Simulation summary

With r2SCAN+U and HSE06, we obtain for Sr2Fe2O5 in Ima2 a second-order elastic constant C11 of 188 GPa, a second-order elastic constant C12 of 112 GPa, a second-order elastic constant C13 of 93.1 GPa, a second-order elastic constant C22 of 204 GPa, a second-order elastic constant C23 of 68.1 GPa and a second-order elastic constant C33 of 213 GPa. With r2SCAN, we obtain for Li2Rh3B2 in Pbam an unscreened plasma energy of the conduction electrons of 3.88 eV, a lowest of the three principal unscreened plasma energies of 3.52 eV, an energy of the lowest plasmon mode of 17.51 eV, a solar absorptance at zero transmittance of 48 %, a visible light transmittance of a 10 nm film of 28 % and a hyperbolic bandwidth of 0.00 eV. With PBEsol, we obtain for O7 Pb2 Sn1 Zr1 in C2, monoclinic an enthalpy of formation of -1.6 eV/atom. With r2SCAN+U+rVV10, we obtain for O9 V4 Zn2 in P1̄, triclinic a net magnetization of 0.4 Bohr magnetons per atom. With r2SCAN + SOC, we obtain for Cl6 Cu1 K1 Mn1 in C2, monoclinic a spin magnetisation of 0.25 T. With r2SCAN+rVV10, we obtain for Al1 Ca1 Ga1 Se4 in P4/nbm, tetragonal a mean onsite force constant of the calcium atoms of 42 N/m, a mean onsite force constant of the gallium atoms of 176 N/m, a mean onsite force constant of the aluminum atoms of 164 N/m and a mean onsite force constant of the selenium atoms of 123 N/m. Calculations on Cu1 Fe48 Sn15 in Fmm2, orthorhombic with r2SCAN yield an enthalpy of formation of 0.1 eV/atom. Calculations on La2 O6 Ru1 Zn1 in P2₁/m, monoclinic with r2SCAN shifted to the HSE06 gap yield a long-wavelength refractive index of 2.47, a high-frequency dielectric constant ε_∞ of 6.08, a n at 589 nm of 2.25, a birefringence in the long-wavelength limit of 0.109, a Δn at 589 nm of 0.604 and a photon energy at which the direct absorption coefficient reaches 1 μm⁻¹ of 1.87 eV. Calculations on Ba2 Np1 O5 Rb1 in Immm, orthorhombic with r2SCAN yield a m_h* along b of 15 mₑ. With r2SCAN+U, we obtain for Ca1 Mn1 O6 Sb1 in P3̄1c, trigonal (at 600 K) a median velocity of phonons carrying heat along the worst-conducting direction of 1.9 km/s and a median phonon scattering time for heat-carrying modes in the direction of poorest heat conduction of 4.6 ps. In the lab, LaAlO3 (R-3c) shows a bulk modulus of 190 GPa. With PBEsol, we obtain for LaAlO3 in P21/m an incompressibility of 126 GPa. Calculations on a ZrCr₂ contact to 4H-SiC(0001) with r2SCAN yield an interfacial energy σ of 0.24 J/m^2. Calculations on Cd vacancy in Mg2CdZnSe4 in I-42m with r2SCAN+rVV10 with HSE06 band edges yield a (-1/-2) level relative to the valence band maximum of 1.63 eV and a (-1/-2) level's depth below the conduction band minimum of 1.09 eV. With a hybrid's calculation of manganese's light (HSE06 ΔSCF on r2SCAN+U's structure, scaled to measurement), we obtain for Cs4 F10 Zn3 in Cmce, orthorhombic a Mn²⁺ photoluminescence (PL) energy of 2.09 eV. Calculations on Cl2 In1 Tl1 in P4mm, tetragonal with r2SCAN+rVV10 yield a m*_DOS (electrons) of 1.0 mₑ, a conduction band effective density of states N_c at 300 K of 2.6e+19 cm⁻³, an E_CB2 − E_CB1 of 0.44 eV, a hole effective mass of 1.7 mₑ, a hole density-of-states effective mass of 4.1 mₑ and an effective density of states for holes at T = 300 K of 2.1e+20 cm⁻³. With HSE06 + SOC, we obtain for electron transport in Bi1 S3 Sc1 in P2₁/m, monoclinic a maximum power factor per unit relaxation time (PF/τ) at 300 K of 8.1 ×10¹⁰ W/(m K² s), a maximum power factor per unit relaxation time (PF/τ) at 600 K of 16 ×10¹⁰ W/(m K² s) and a maximum power factor per unit relaxation time (PF/τ) at 900 K of 20 ×10¹⁰ W/(m K² s). With r2SCAN, we obtain for Ge3 Ni2 Y3 in Cmcm, orthorhombic an electrical resistivity along the a axis at 300 K of 30 uOhm cm, a ρ_b(300 K) of 56 uOhm cm and a resistivity ρ_c at T = 300 K of 72 uOhm cm. With r2SCAN, we obtain for a (100) slab of alpha-NbO₂ in I4₁/a, tetragonal a vacuum work function of 3.9 eV. With r2SCAN shifted to the HSE06 gap, we obtain for La2 N5 V2 in P1, triclinic a long-wavelength refractive index of 3.28, a high-frequency dielectric constant ε_∞ of 10.8, a n at 589 nm of 3.16, a birefringence in the long-wavelength limit of 0.117, a Δn at 589 nm of 0.208 and a photon energy at which the direct absorption coefficient reaches 1 μm⁻¹ of 1.47 eV. With r2SCAN+rVV10, we obtain for a-Al₀.₅₃Ti₀.₄₇O₁.₇₃₅ (remark: a learned potential made the glass) a constant-volume specific heat (harmonic approximation, 100 K) of 0.227 kJ/(kg K), a constant-volume specific heat (harmonic approximation, 150 K) of 0.389 kJ/(kg K), a constant-volume specific heat (harmonic approximation, 200 K) of 0.527 kJ/(kg K), a constant-volume specific heat (harmonic approximation, 250 K) of 0.637 kJ/(kg K), a constant-volume specific heat (harmonic approximation, 300 K) of 0.721 kJ/(kg K) and a constant-volume specific heat (harmonic approximation, 400 K) of 0.835 kJ/(kg K). Calculations on Sr2RuZnN in P4/mmm with r2SCAN yield a resistivity–mean free path product along the worst axis of 22.5 ×10⁻¹⁶ Ω m². With r2SCAN+rVV10, we obtain for Ba3 P4 Si2 in C2/c, monoclinic an energy above hull (E_hull) of 5 meV atom⁻¹, a cohesive energy of the solid of 4.40 eV/atom and a crystallographic density D_x of 3.88 g/cm³. With r2SCAN, we obtain for LaN2 in C2/c a second-order elastic constant C44 of 69.7 GPa, a second-order elastic constant C55 of 55.3 GPa, a second-order elastic constant C66 of 38.1 GPa, a second-order elastic constant C15 of -32.2 GPa, a second-order elastic constant C25 of 19.4 GPa and a second-order elastic constant C35 of -3.7 GPa. Calculations on ScTaS4 in P2/m with r2SCAN + SOC (remark: The undoped crystal's own electrons and holes change the coefficient by 10 μV/K or more up to 10¹⁸ per cm³ at 300 K, up to 10¹⁹ at 600 K and up to 10²⁰ at 900 K, and the second set's often at heavier doping and lower temperature too. Those values, of which some even have their sign reversed, hang on the gap, and on giving electrons and holes the same relaxation time. r2SCAN usually makes a gap too narrow. HSE06 gives these bands a gap of 0.70 eV) yield a ratio of electrical conductivity to relaxation time along the highest-conductivity axis at 300 K without doping of 0.020 ×10¹⁸ per Ω m s, a ratio of electrical conductivity to relaxation time along the highest-conductivity axis at 600 K without doping of 1.2 ×10¹⁸ per Ω m s, a ratio of electrical conductivity to relaxation time along the highest-conductivity axis at 900 K without doping of 6.2 ×10¹⁸ per Ω m s, a σ/τ (no doping, second principal direction, T = 300 K) of 0.011 ×10¹⁸ per Ω m s, a σ/τ (no doping, second principal direction, T = 600 K) of 0.53 ×10¹⁸ per Ω m s and a σ/τ (no doping, second principal direction, T = 900 K) of 2.2 ×10¹⁸ per Ω m s.